Mo2SSe3 (space group P-3m1) (P-3m1 ordering, 5% unlike pairs) was studied in HSE06@PBE, where its calculated bandgap equals 0.89 eV.
As measured, NbRuB (Pmma) has a band gap of 0 eV (a metal, no gap). Within r2SCAN, NbRuB (space group P-62m) is found to have a calculated bandgap of 0.00 eV.
Within PBE, PtPdTe2 (space group P-3m1) (P = 2 GPa) is found to have a calculated bandgap of 0.00 eV.
Experimentally, Cu2CsBr3 (Cmcm) has an optical gap of 3.89 eV (powder, photoluminescence excitation peak at room temperature). Within DD-r²SCANH with spin-orbit coupling, Cu2CsBr3 (space group Cmcm) is found to have a calculated bandgap of 4.28 eV.